* monoclinic oxygen (#12), 1.5 GPa: RS-DDH calculated lowest direct band-gap energy E_dir 2.548 eV
* cubic C1 Li1 Y1 (#216): HSE06 calculated lowest direct band-gap energy E_dir 1.452 eV, reciprocal of the direction-averaged inverse hole effective mass 0.898 m₀
* hexagonal calcium selenide (#194): HSE12s calculated lowest direct band-gap energy E_dir 2.670 eV; vs measured: CaSe (Fm-3m): smallest direct gap = 4.9 eV
* RbLi2YCl6 (R-3): TPSSh calculated lowest direct band-gap energy E_dir 6.477 eV
* orthorhombic Ga1 In1 Se2 (#51), 2D sheet, thickness of 2 layers: HSE12s calculated lowest direct band-gap energy E_dir 2.152 eV
* rhombohedral Cd1 Pb3 S3 Se1 (#160), at the lattice parameters of MgPb3S3Se: sX-LDA calculated lowest direct band-gap energy E_dir 0.810 eV
* hexagonal Mo1 N2 Zn1(11-20) surface (#194), 5.8 Å slab: HSE06 calculated lowest direct band-gap energy E_dir 0.857 eV
* rhombohedral barium hexafluorosilicate (#148), at the lattice parameters of SrSiF6: PBEsol calculated lowest direct band-gap energy E_dir 7.630 eV